* Mg5Pt6Ag (Immm): r2SCAN energy above the ground-state hull 15 meV/atom, atomization energy per atom 4.57 eV atom⁻¹, Fermi-level density of states 0.26 per eV per atom, bare Sommerfeld coefficient 7.3 mJ/(mol K²), ρ 12.44 g cm⁻³, spin-orbit-corrected formation energy per atom -0.735 eV atom⁻¹
* Ti2Sn, (10-10) film, about 8 Å thick, with Si for the outermost Sn: PBEsol+DMFT coefficient of the T-linear term in the electronic heat capacity 10.554 mJ/(mol K²)
* Y2Zn17 (R-3m): r2SCAN energy above the ground-state hull 0.0 meV/atom, atomization energy per atom 2.03 eV atom⁻¹, Fermi-level density of states 0.21 per eV per atom, bare Sommerfeld coefficient 9.3 mJ/(mol K²), ρ 7.30 g cm⁻³
* Co2NiGa3 (P4/mmm): PBEsol+DMFT coefficient of the T-linear term in the electronic heat capacity 10.242 mJ/(mol K²)
* MgTaCu2 (Fm-3m): PBEsol lowest zone-centre optic mode frequency (negative when imaginary) 137.1 cm⁻¹, linear CTE α_avg (300 K) 10.67 10⁻⁶/K, Grüneisen γ(300 K) 1.685, heat capacity at constant pressure (300 K) 96.20 J/(mol K), S at 298.15 K 136.12 J/(mol K)
* PbVO2H (P4/mmm): PBEsol+DMFT (remark: not the ground state) coefficient of the T-linear term in the electronic heat capacity 29.890 mJ/(mol K²)
* Ag3ZrCl8 (C222): r2SCAN+rVV10 energy above the ground-state hull 34 meV/atom, atomization energy per atom 3.42 eV atom⁻¹, Fermi-level density of states 0.36 per eV per atom, bare Sommerfeld coefficient 10.2 mJ/(mol K²), ρ 3.89 g cm⁻³
* LuNiO3 perovskite (P21/c): r2SCAN+U volume V at T = 300 K 10.41 A^3/atom, density at 300 K 8.99 g cm⁻³, bulk modulus K_0 in the static approximation 201 GPa, modulus of hydrostatic compression at a temperature of 0 K 194 GPa, modulus of hydrostatic compression at a temperature of 300 K 191 GPa, heat capacity at constant pressure (T = 300 K) 98.5 J/(mol K) [expt.: volume 10.31 Å³/atom (diffraction)]
* CaBi2O4 (C2/m): r2SCAN+rVV10 vibrational entropy S_vib at T = 50 K 25.2 J/(mol K), vibrational entropy S_vib at T = 100 K 60.9 J/(mol K), vibrational entropy S_vib at T = 200 K 128.8 J/(mol K), vibrational entropy S_vib at T = 298 K 183.4 J/(mol K), vibrational entropy S_vib at T = 600 K 294.7 J/(mol K), vibrational entropy S_vib at T = 1000 K 381.5 J/(mol K) [expt.: CaBi2O4 (C2/c): standard entropy 188.5 J/(mol K) (298.15 K, low-temperature heat capacity)]
* La4CuO7 (C2/m): r2SCAN vibrational entropy S_vib at T = 50 K 23 J/(mol K), vibrational entropy S_vib at T = 100 K 83 J/(mol K), vibrational entropy S_vib at T = 200 K 204 J/(mol K), vibrational entropy S_vib at T = 298 K 299 J/(mol K), vibrational entropy S_vib at T = 600 K 490 J/(mol K), vibrational entropy S_vib at T = 1000 K 638 J/(mol K)
* ordered ScGa0.5Al2.5 (P4/mmm), element: Ga: r2SCAN, harmonic, at constant volume C_v (r2SCAN, harmonic, T = 298 K) 89.2 J/(mol K)
* Ho2SiO5 (P21/c): r2SCAN heat capacity C_v at 50 K 24.8 J/(mol K), heat capacity C_v at 100 K 62.4 J/(mol K), heat capacity C_v at 200 K 114.4 J/(mol K), heat capacity C_v at 298 K 144.0 J/(mol K), heat capacity C_v at 600 K 180.0 J/(mol K), heat capacity C_v at 1000 K 192.0 J/(mol K)
* Sc2RuZn3 (P63/mmc): r2SCAN energy above the ground-state hull 36 meV/atom, atomization energy per atom 3.56 eV atom⁻¹, Fermi-level density of states 0.69 per eV per atom, bare Sommerfeld coefficient 9.72 mJ/(mol K²), ρ 6.62 g cm⁻³
* CrNiP (Pnma): r2SCAN energy above the ground-state hull 0.0 meV/atom, atomization energy per atom 4.45 eV atom⁻¹, Fermi-level density of states 0.15 per eV per atom, bare Sommerfeld coefficient 1.05 mJ/(mol K²), ρ 6.62 g cm⁻³
* MoAl (Fd-3m): PET-OMAD-S (machine-learned potential) lowest zone-centre optic mode frequency (negative when imaginary) 191.8 cm⁻¹, linear CTE α_avg (300 K) 8.166 10⁻⁶/K, Grüneisen γ(300 K) 1.845, heat capacity at constant pressure (300 K) 45.20 J/(mol K), S at 298.15 K 51.94 J/(mol K)
* Sc2ZrInB (P4/mmm): r2SCAN energy above the ground-state hull 75 meV/atom, atomization energy per atom 5.00 eV atom⁻¹, Fermi-level density of states 0.24 per eV per atom, bare Sommerfeld coefficient 2.85 mJ/(mol K²), ρ 5.04 g cm⁻³
* CoCrS2 (P-4m2): r2SCAN+rVV10 heat capacity C_v at 50 K 16.8 J/(mol K), heat capacity C_v at 100 K 44.4 J/(mol K), heat capacity C_v at 200 K 76.8 J/(mol K), heat capacity C_v at 298 K 88.0 J/(mol K), heat capacity C_v at 600 K 96.8 J/(mol K), heat capacity C_v at 1000 K 98.8 J/(mol K)
* Fe5CoAl6 (P2/m): r2SCAN energy above the ground-state hull 48 meV/atom, atomization energy per atom 4.38 eV atom⁻¹, Fermi-level density of states 0.48 per eV per atom, bare Sommerfeld coefficient 13.6 mJ/(mol K²), ρ 5.61 g cm⁻³
* MgCu2Au2 (C2/m): r2SCAN energy above the ground-state hull 59 meV/atom, atomization energy per atom 3.50 eV atom⁻¹, Fermi-level density of states 0.27 per eV per atom, bare Sommerfeld coefficient 3.25 mJ/(mol K²), ρ 12.03 g cm⁻³, spin-orbit-corrected formation energy per atom -0.239 eV atom⁻¹
* Mg2Zn4Ga5 (Immm): r2SCAN energy above the ground-state hull 121 meV/atom, atomization energy per atom 2.11 eV atom⁻¹, Fermi-level density of states 0.33 per eV per atom, bare Sommerfeld coefficient 8.6 mJ/(mol K²), ρ 5.78 g cm⁻³
* AgInTe2 (I-42d): r2SCAN+rVV10 heat capacity C_v at 50 K 52.8 J/(mol K), heat capacity C_v at 100 K 81.2 J/(mol K), heat capacity C_v at 200 K 94.4 J/(mol K), heat capacity C_v at 298 K 97.2 J/(mol K), heat capacity C_v at 600 K 99.2 J/(mol K), heat capacity C_v at 1000 K 99.6 J/(mol K)
* Cr2CoRu (Pmmm): r2SCAN energy above the ground-state hull 159 meV/atom, atomization energy per atom 4.34 eV atom⁻¹, Fermi-level density of states 1.24 per eV per atom, bare Sommerfeld coefficient 11.68 mJ/(mol K²), ρ 8.56 g cm⁻³
* ZnH(OH) (P213): r2SCAN, harmonic upper edge divided by lower edge of the lowest-frequency gap in the r2SCAN phonon spectrum (set to 1 without a gap) 1.71, zero-point vibrational energy (ZPVE) from the r2SCAN meta-GGA 149.3 meV/atom, r2SCAN vibrational entropy at 298 K 64.8 J/(mol K)
* YCu3Ga2 (Cmmm): r2SCAN energy above the ground-state hull 0.0 meV/atom, atomization energy per atom 4.00 eV atom⁻¹, Fermi-level density of states 0.34 per eV per atom, bare Sommerfeld coefficient 4.80 mJ/(mol K²), ρ 7.50 g cm⁻³